Computed values

CrPt (space group Pmma) (-2% biaxial strain in the (001) plane) was studied in BEEF-vdW, where its near-Fermi-level density of states (DOS, window half-width ≈ 0.4 eV) equals 1.022 states/eV per atom and its largest atomic spin magnetic moment equals 2.210 Bohr magnetons. Measurements on unstrained CrPt (P4/mmm) find an ordered moment of 2.24 μB (for Cr, neutron diffraction).
Cu2FeAlO4 (space group P-3m1) was studied in r²SCAN+U, where its theoretical electronic band gap equals 0.93 eV.
Within r²SCAN, orthorhombic CoCrB3 (space group Cmcm) is found to have a G-modulus of 187 GPa and a Young's modulus of 453 GPa.
Within HSE06, tetragonal CuYS2 (space group P-421m) is found to have a theoretical direct gap Eg^dir of 2.31 eV and a theoretical band gap in the presence of spin-orbit coupling of 2.30 eV.
Within r²SCAN with HSE06 band edges, O-site N in hexagonal In3PO4 (space group P63) (site 2b at 1/3 2/3 0.19) is found to have a (1-/0) defect level below the bottom of the conduction band of 1.15 eV.
rhombohedral CrLiNa2Br6 (space group R3) was studied in r²SCAN+U+rVV10 shifted to the HSE06 gap, where its direct absorption onset at α = 1 μm⁻¹ equals 3.39 eV, its theoretical onset–gap separation (E_onset − E_gap) equals 0.13 eV, its direct absorption onset at α = 10 μm⁻¹ equals 3.44 eV, its linear absorption coefficient (direct transitions, 589 nm) equals 0.00 per μm and its ideal solar conversion efficiency of a 0.5 micron thick PV cell without phonon-assisted absorption equals 1.7 %.
trigonal Ga2Rb2Sb2O7 (space group P-3m1) was studied in r²SCAN, where its main component Vzz of the EFG tensor at Rb equals 2.30 ×10²¹ V/m², its EFG asymmetry parameter η at the Rb site equals 0.00, its Rb quadrupolar coupling magnitude equals 7.41 MHz, its highest pure quadrupole resonance frequency of rubidium equals 3.71 MHz, its main component Vzz of the EFG tensor at Ga equals -1.46 ×10²¹ V/m² and its EFG asymmetry parameter η at the Ga site equals 0.00.
LaRuIn5 (space group P4/mmm) was studied in r²SCAN, where its free-carrier plasma energy without interband screening equals 4.34 eV, its minimum unscreened plasma energy over polarizations equals 4.08 eV, its lowest bulk plasmon energy equals 12.31 eV, its opaque-surface solar absorptance α_sol equals 41 %, its daylight transmittance of a 10 nm film equals 19 % and its bandwidth of hyperbolic dispersion equals 0.00 eV.